First-principles data

tetragonal ZrW₂CrN₂ (space group P4mm) by r2SCAN → volume 12.0 Å3/atom
FePd2F8 (space group C2/m) by r2SCAN+U (remark: has imaginary modes) → phonon ω_min (imaginary modes negative) -165 1/cm
tetragonal ordered Cd₀.₈Zn₀.₂Se (space group I4̄m2) by PET-OMAD-S (machine-learned potential) → lowest Γ-point phonon frequency excluding acoustic modes (imaginary reported as negative) 33.87 1/cm, average lattice thermal conductivity at 300 K 5.431 W/mK, lattice contribution to the thermal conductivity normal to the c axis at 300 K 5.972 W/mK, average lattice thermal conductivity of the isotopically pure crystal at 300 K 5.524 W/mK
monoclinic TiMo₃As₄ (space group Pm) by r2SCAN → color coordinate L* 74, a* value 3, CIELAB b* (+ yellow, − blue) 1, colour coordinate C* (CIELAB) 3
tetragonal V₂FeRu₃ (space group P4/mmm) by r2SCAN → zz component of the V electric-field-gradient tensor in its principal axis system 0.84 ×10²¹ V/m², quadrupole asymmetry parameter for vanadium 0.00, size of the V NMR quadrupolar coupling C_Q 1.06 MHz, maximum vanadium nuclear quadrupole resonance (NQR) frequency 0.227 MHz, zz component of the Fe electric-field-gradient tensor in its principal axis system -0.16 ×10²¹ V/m², quadrupole asymmetry parameter for iron 0.00
Hf4C2TeSe (space group P-6m2) by rVV10 (remark: doubtful: it includes the strain energy of another functional's geometry) → formation enthalpy -0.93 eV/atom
monoclinic Ba₂GdMoO₆ (space group C2/m) by r2SCAN+U → valence-band separation E_v1 − E_v2 within the VBM spin channel 1.55 eV
BaNiPuSe3 (space group Cmcm) by r2SCAN+rVV10 → Ba 5d partial density of states at the Fermi level per eV per Ba atom 0.071, Ni 3d partial density of states at the Fermi level per eV per Ni atom 0.99, Pu 6d partial density of states at the Fermi level per eV per Pu atom 0.094, Pu 5f partial density of states at the Fermi level per eV per Pu atom 1.75, Se 4p partial density of states at the Fermi level per eV per Se atom 0.093
RbHg2AuCl8 (space group P-1) by r2SCAN+rVV10 → nearest-neighbour bond length d(Au–Cl) 2.31 Å, nearest-neighbour bond length d(Hg–Cl) 2.32 Å, nearest-neighbour bond length d(Rb–Cl) 3.19 Å
rock-salt scandium monosulfide (space group Fm3̄m) by anisotropic Eliashberg theory in PBEsol → superconducting critical temperature T_c (anisotropic Migdal–Eliashberg) 6.2 K [lab value: superconducting temperature 4.8 K (by specific heat, on a polycrystal)]
amorphous Zr-Hf-Al-O-N (cation ratio Zr:Hf:Al = 69:24:7, N/(N+O) = 0.5) by r2SCAN+rVV10 (remark: a learned potential made the glass) → harmonic vibrational heat capacity per unit mass at 500 K 0.435 kJ/(kg K), harmonic vibrational heat capacity per unit mass at 600 K 0.450 kJ/(kg K)
tetragonal YTiPt₆ (space group P4/mmm) by r2SCAN → Drude plasma frequency in the a direction 3.6 eV, ω_p (E ∥ c) 3.6 eV
rhombohedral RbLuS₂(101̄4)/cubic Ge(110) by r2SCAN+rVV10 → work of separation 0.615 J m⁻², shortest interatomic distance across the interface 2.43 Å, interface dipole potential -1.64 eV
wurtzite gallium nitride, Ba dopant on a Ga site by r2SCAN with HSE06 band edges (remark: further charges may be stable) → trap level E_t − E_v (-/0) 1.16 eV, trap depth E_c − E_t (-/0) 2.04 eV
orthorhombic lanthanum titanium oxynitride (space group I2₁2₁2₁), electrons by r2SCAN + spin-orbit coupling → peak τ-scaled power factor σS²/τ at 300 K 27 ×10¹⁰ W/(m K² s), peak τ-scaled power factor σS²/τ at 600 K 66 ×10¹⁰ W/(m K² s), peak τ-scaled power factor σS²/τ at 900 K 99 ×10¹⁰ W/(m K² s)
monoclinic lead cobalt tungstate (space group C2/m) by r2SCAN+U → magnitude of the Co spin magnetic moment with spin-orbit coupling 2.64 μ_B